Computed values

| formula | symmetry | system | theory | remark | result | experiment |
|---|---|---|---|---|---|---|
| TiCu | P3m1, trigonal | - | r²SCAN | - | formation energy 0.11 eV per atom | TiCu (P4/nmm): formation enthalpy = -22.25 kJ/mol (calorimetry) |
| fluorite-type AuGa₂ | - | under an applied pressure of 2.5 GPa | GGA-PBEsol | - | lowest optical phonon at the zone centre (negative if imaginary) 150.6 cm⁻¹; electron-phonon coupling constant λ 0.492; electrons' mean free path at 300 K 12.34 nm | AuGa2 (fluorite, Fm-3m) at ambient pressure: electron–phonon coupling constant = 0.442 (single crystal, by McMillan's formula, from measured Tc, assuming mu* = 0.1) |
| CuAu-ordered GaAlAs2 | P-4m2 | -3.6% uniaxial strain along [001], other dimensions held | GGA-PBEsol | - | calculated band gap 1.04 eV | - |
| K₂CoSnO₄ | I4̄, tetragonal | - | r2SCAN+U | - | net magnetic moment 0.38 μB per atom | - |
| Cs₂KYBr₆ | Fm3̄m, cubic | - | r2SCAN+rVV10 | - | density 3.68 g/cm³; energy above competing phases 25 meV/atom; cohesive energy 3.68 eV/atom | - |
| HfSnO₄ | Cmmm, orthorhombic | (100) slab, slab thickness = 10.3 Å | PET-OMat-S (machine-learned potential) | - | surface energy 0.98 J/m² | - |
| B32 LiGa | - | -1% biaxial strain parallel to (001) | GGA-PBEsol | doubtful | volume 14.4 Å³ per atom | unstrained LiGa (Fd-3m): volume = 14.67 Å³/atom (diffraction) |
| TiN/HfO₂ (1.4 nm)/SiO₂ (1 nm) with 2 N in the oxygen plane and 2 Sc in the contact plane | - | - | LDA | - | threshold voltage -0.220 V; log10 of the gate leakage -1.86 A/cm²; channel charge 12.5 10¹²/cm²; effective work function 4.00 eV; work of separation 7.50 J/m² | - |